DFT results

crystal; space group; case; theory; remark; result; experimental value
V₅Mo₂; I4/mmm, tetragonal; -; vdW-DF3-opt1; -; density of states within about 0.2 eV of the Fermi energy 1.179 states/eV per atom; -
nine-layer rhombohedral BaRuO₃; -; -; BLYP; -; magnetic moment per atom 0.00 μB per atom; BaRuO3 (3C cubic perovskite, Pm-3m): saturation moment per atom 0.16 μB
Zr₂V₂C₃; C2/m, monoclinic; -; r2SCAN meta-GGA; metallic, and in good metals electrons carry most of the heat; "B/G 1.53; longitudinal sound velocity 7.96 km s⁻¹; shear sound velocity 4.70 km s⁻¹; average speed of sound 5.21 km s⁻¹; Debye temperature 670 K; minimal lattice thermal conductivity (k_min) 1.8 W/m·K"; -
V₂MoGe₂Si₄; C2, monoclinic; external pressure of 6 GPa; r2SCAN meta-GGA; -; "reflectance at 589 nm 50.82 %; index of refraction n for 589 nm light 4.675; index of refraction n for 193 nm light 2.458; k at 193 nm 3.836"; -
Y3Mg3Rh2Pt; P-62m; -; r2SCAN meta-GGA; -; "unscreened Drude plasma frequency ħω_p 3.28 eV; lowest principal unscreened plasma frequency 2.95 eV; first (lowest) plasmon energy 11.83 eV; plasmonic FOM (−Re ε/Im ε) at 633 nm 0.31; fraction of incident sunlight absorbed by an opaque specimen 38 %; T_lum (film thickness 10 nm) 25 %"; -
Cu2HgGeSe2S2; C2; (110) surface, ending in S over Cu; r2SCAN meta-GGA; -; workfunction 6.08 eV; -
C4O2Se4; P21/c; +0.75% biaxial strain in the (010) plane; EV93; -; harmonic mean of the directional hole effective masses 4.250 m0; -
crystalline Hf3MoC4 on amorphous Al2O3 with 2 O/nm² between them; -; -; r2SCAN meta-GGA; a learned potential made the glass; "vacuum work function of the separated metal slab 5.486 eV; unrelaxed work of separation 3.421 J/m^2"; -
Al4Sb2O9; Pbam; -; r2SCAN meta-GGA; -; "average Bader volume per Al atom 3.4 Å^3; average Bader volume per Sb atom 18.4 Å^3; average Bader volume per O atom 13.9 Å^3"; -
NbSe4; P4/mcc; -; r2SCAN meta-GGA; -; "volume-normalised absorption cross-section of a small spherical particle in water over 400–700 nm 7.7 μm²/μm³; volume-normalised absorption cross-section of a small spherical particle in water over 700–1350 nm 6.4 μm²/μm³"; -
Sr₂CdTeO₆; C2/m, monoclinic; neutral lithium at an interstitial site, 30 atoms/cell; HSE06 hybrid DFT; -; "calculated max. energy gap near EF 3.078 eV; calculated electronic gap between occupied and empty levels 0.000 eV"; undoped Sr2CdTeO6 (P21/c): band gap 3.8 eV (powder, diffuse reflectance)
SiAsS; C2/m; -; r²SCAN+rVV10; -; bulk modulus B 26 GPa; -
Sr2EuTaO6; R-3; -; r2SCAN meta-GGA; -; V/N 14.5 Å3/atom; -
Pr₂(C₂O₄)₃·6H₂O; P1̄, triclinic; -; r²SCAN+rVV10 shifted to the HSE06 gap; -; "n(0) 1.61; optical permittivity ε_opt 2.58; index of refraction n for 589 nm light 1.62; zero-frequency electronic birefringence Δn(0) 0.049; 589 nm birefringence 0.050; Abbe coefficient 53"; -
a-Al₂₅O₆₂.₅Si₁₂.₅; -; silicon-site chromium, arithmetic mean over sites; HSE06 hybrid DFT; "this method missed its lab check; a learned potential made the glass; HSE06 spreads holes too much in silica"; "ε_vert(+1→0) − E_VBM 2.47 eV; vertical transition level (+1 → 0), depth below the conduction band minimum 3.27 eV; ε_vert(0→-1) − E_VBM 4.55 eV; vertical transition level (0 → -1), depth below the conduction band minimum 1.19 eV; ε_vert(-1→0) − E_VBM 1.14 eV; vertical transition level (-1 → 0), depth below the conduction band minimum 4.60 eV"; -
RbAg(SO₄)₂; P1̄, triclinic; -; r2SCAN meta-GGA; -; V/N 14.8 Å3/atom; -
ZrTa2C; Cmmm; -; r2SCAN meta-GGA; -; "second-highest principal plasma energy divided by the highest 0.64; solar absorptance αs (flat surface) 44 %; daylight transmittance at a film thickness of 200 nm 0.00 %; plasmonic FOM (−Re ε/Im ε) at 555 nm 0.00; reflectance at 555 nm 54 %; reflectance contrast between polarisations at 555 nm 6 points"; -
Ba₂SiO₄; P2₁/m, monoclinic; (100) plane strained biaxially by -3.6%; DFT-LDA; doubtful; harmonic mean of the directional hole effective masses 5.225 m0; -
BSeCl; Amm2, orthorhombic; +1% strain applied along the [010] axis; PET-OMAD-S+D3(BJ) (machine-learned potential); doubtful: it relaxed to a cell whose proportions differ from the given one's by over 8%; wavenumber of the lowest-lying optical phonon at the Brillouin zone centre (negative if imaginary) 67.19 cm-1; -
orthorhombic Gd₃NbO₇(100) on a cubic GeTe(110) substrate; -; -; r²SCAN+rVV10; -; d_min (film–substrate) 1.84 Å; -
InAlTeS2; Cm; -; rVV10; -; formation energy per atom -0.69 eV/atom; -
SnMo₃Se₂Te₆; P3m1, trigonal; -; N12; doubtful: it includes the strain energy of another functional's geometry; formation energy per atom -0.30 eV/atom; -
cubic Nb(110) on a tetragonal Bi₂MgO₆(100) substrate; -; -; r²SCAN+rVV10; -; "d_min (film–substrate) 2.05 Å; potential step due to the interface dipole -2.17 eV"; -
Ca₂Pt₄AuGe₃; P4̄m2, tetragonal; -; r2SCAN meta-GGA; -; "Bader partial charge averaged over Ca sites 1.47 e; Bader partial charge averaged over Pt sites -0.92 e; Bader partial charge averaged over Au sites -0.41 e; Bader partial charge averaged over Ge sites 0.38 e"; -